First-principles data

| formula | symmetry | system | functional | remark | result | expt. |
|---|---|---|---|---|---|---|
| spessartine (Al2Mn3Si3O12) | - | for T = 600 K | r2SCAN+U | - | size of cubic forces relative to harmonic forces in per cent for classical thermal motion 17; percent of heat-carrying phonon scattering due to four-phonon processes 14; percentage contribution of tunneling to thermal conductivity 54 | - |
| SnRh2Cd | Fm-3m | - | mBEEF | - | heat of formation -0.37 eV/atom | - |
| TiCrLaO6 | P-31c | - | r2SCAN+U | - | magnitude of CQ(Cr) 41.8 MHz; highest pure quadrupole resonance frequency of chromium 20.9 MHz; Ti-site Vzz 0.61 ×10²¹ V/m²; ηQ(Ti) 0.00; magnitude of CQ(Ti) 3.63 MHz; highest pure quadrupole resonance frequency of titanium 0.778 MHz | - |
| ErCsS2 | P6_3/mmc | - | PBEsol | not the ground state | cell length a 4.036 Å; cell parameter along the c axis 15.67 Å; density ρ 5.473 g/cc; mean nearest-neighbour distance 2.899 Å | a = 4.041 Å |
| FePt6Zn | P4/mmm | - | r²SCAN | - | ε′(633 nm) -12; ε2 at 633 nm 33 | - |
| YNiZn11 | C2/m | - | r²SCAN | - | Im ε_inter at ħω = 3 eV 19; Im ε_inter at ħω = 5 eV 6.2 | - |
| Ir9Rh2Co | P4/mmm | - | r²SCAN | - | nearest-neighbour bond length d(Co–Ir) 2.68 Å; nearest-neighbour spacing d(Ir–Ir) 2.68 Å; nearest-neighbour bond length d(Rh–Ir) 2.70 Å | - |
| RuTiZrHfN4 | Pm | superlattice with a 2 + 2 repeat | PET-MAD-S 1.6 (machine-learned potential) | - | heat of formation -1.39 eV/atom | - |
| Mg8Ag6AlIn | I4/mmm | - | r²SCAN | - | heat of formation -0.16 eV/atom | - |
| non-crystalline Zr33.33O66.67 (at.%) | - | C dopant on an O site (C_O), mean across sites | HSE06 | this method missed its lab check; a learned potential made the glass | vertical transition level (-2 → -1) relative to the valence band maximum 1.92 eV; unrelaxed charge transition level, energy below E_CBM, -2 → -1 in the -2 geometry 3.29 eV | - |
| Mo3W2V3 | Immm | - | r²SCAN | - | color coordinate L* 81; a* value 1; CIELAB b* (+ yellow, − blue) 0.00; chroma in the CIE L*a*b* colour space 1 | - |
| wurtz-stannite CdAg2SiS4 | - | - | PBE0-1/3 | - | theoretical bandgap energy 3.57 eV | band gap = 2.56 eV (powder, diffuse reflectance) |